Calculated properties

lithium protactinium ruthenium oxide (Li2PaRuO6) [#148] by DFT (r2SCAN) → formation energy relative to the convex hull 47 meV per atom, energy of cohesion 5.69 eV/atom, calculated density 6.42 g/cm³, DFT+SOC formation energy -2.421 eV/atom
layered hexagonal MgMoN2, O_{N} by hybrid DFT (HSE06) (remark: further charges may be stable) → (0/+) thermodynamic transition level above the valence band edge 0.94 eV, donor ionization energy (0/+) 0.30 eV
Na-Ag-Sn compound Na2AgSn2 [#141] by r2SCAN+rVV10 → rigidity modulus 23 GPa, elastic modulus (E) 57 GPa
Bi3InSe6 [R3m], Bi vacancy, site 3a at 0 0 0, in the growth that favours it most by r2SCAN+rVV10 with HSE06 band edges → energy of formation for net charge +1 with the electron chemical potential at the VBM 0.78 eV, energy of formation for net charge 0 with the electron chemical potential at the VBM 1.74 eV, energy of formation for net charge -1 with the electron chemical potential at the VBM 1.89 eV, energy of formation for net charge -3 with the electron chemical potential at the VBM 2.15 eV
B2 MgY by SCAN → mean atomic volume 27.5 Å3/atom; vs experiment: volume = 27.65 Å³/atom (diffraction)
barium bromoiodide [#62] by DFT (r2SCAN) → non-SOC r2SCAN band gap 3.93 eV; vs experiment: optical gap = 5.3 eV (78 K)
P4/nmm BiOBr(001) on Pnma Sb2S3(100) by r2SCAN+rVV10 with HSE06 band edges → valence band offset Ev(BiOBr) − Ev(Sb2S3) -2.01 eV, conduction band offset Ec(BiOBr) − Ec(Sb2S3) -1.00 eV
La3Zn2In2 [C2/m] by DFT (r2SCAN) → mean Bader charge on lanthanum atoms 1.25 e, mean Bader charge on zinc atoms -0.77 e, mean Bader charge on indium atoms -1.11 e
Rb2NpF6 [P-31m] by DFT (r2SCAN) → formation energy relative to the convex hull 49 meV per atom, energy of cohesion 4.82 eV/atom, calculated density 4.40 g/cm³, DFT+SOC formation energy -3.580 eV/atom
manganese gallium protactinium oxide (MnGaPaO5) [#15] by r2SCAN+U → Mn-projected spin moment magnitude from a calculation with spin-orbit coupling 3.94 Bohr magnetons
h-boron nitride [#194], C_{N}-H_{i} pair by DFT (r2SCAN) (remark: C_N–H_i(-2) is lower with its parts further apart) → (2−/0) thermodynamic transition level above the valence band edge 4.31 eV
Nb2NiS2Se4 [#12] by r2SCAN+rVV10 → centroid of the occupied S 3p PDOS (EF = 0) -3.27 eV
sodium strontium neptunium sulfide (Na3SrNp2S6) [#12] by DFT (r2SCAN) → net magnetization 0.58 μB/atom
ScZr2NiAg2Al3 [Amm2] by DFT (r2SCAN) → enthalpy of formation -0.44 eV/atom
(210)-oriented antifluorite diiridium phosphide surface by DFT (r2SCAN) → work function φ 5.31 eV
Mg-Pd-Sn compound MgPd2Sn2 [#59] by DFT (r2SCAN) → enthalpy of formation -0.55 eV/atom